| compound | volume of the unit cell [Å³], measured |
|---|---|
| KAl(SO4)2 (P-3, Z = 1, 298 K, neutron powder diffraction) | 154.1 |
| BaSi2O5 (Pnma, 32 atoms per cell, diffraction) | 481.5 |
| Nd4Ni3O8 (I4/mmm, Z = 2, diffraction) | 388.3 |
| CsSmO2 (P63/mmc, Z = 2, diffraction) | 155.9 |
| LuCo3B2 (P6/mmm, Z = 1, 298 K) | 64.64 |
| TeP6H30N6O24 (R-3, hexagonal axes, 201 atoms per cell, diffraction) | 1926 |
| Ba6NaNdSi4O16 (Pmc21, 56 atoms per cell, diffraction) | 843.3 |
| Ga3Co (P42/mnm, 16 atoms per cell, diffraction) | 249.6 |
| Ba2B2AsH3F18 (P63/mmc, Z = 2, single crystal, 200 K, single-crystal X-ray diffraction) | 708.4 |
| H7C3SN2 (P-1, 52 atoms per cell, 123 K, diffraction) | 538 |
| CaLiPb (P-6m2, Z = 3, 293 K, diffraction) | 231.6 |
| CrCoO4 (Cmcm, 24 atoms per cell, diffraction) | 286.1 |
| Pr2B5 (C2/c, Z = 8, diffraction) | 760.1 |
| BaFe2(PO4)2 (R-3, hexagonal axes, 39 atoms per cell, powder XRD) | 479.8 |
| Rb (Im-3m, 2 atoms per cell, 77 K, diffraction) | 176.5 |
| TiO (NaCl type, Fm-3m, Z = 4, stoichiometric, about 16% vacant lattice sites) | 72.1 |
| In2Ga2ZnO7 ((2,1)-type, P63/mmc, 24 atoms per cell) | 279.4 |
| C7H13InO2 (P-1, 46 atoms per cell, 293 K, diffraction) | 478.9 |
| RbGdSe2 (R-3m, hexagonal axes, 12 atoms per cell, 153 K, diffraction) | 370.1 |
| ThMn2Si2 (I4/mmm, 10 atoms per cell, diffraction) | 167 |
| BaZrO3 (cubic perovskite, Pm-3m, Z = 1) | 73.14 |
| As2Pb3O8 (P21/c, 26 atoms per cell, diffraction) | 391.1 |
| TmAl7Au3 (R-3c, hexagonal axes, Z = 6, diffraction) | 1159 |
| Li2Te2O5 (P21/c, Z = 4, diffraction) | 496.5 |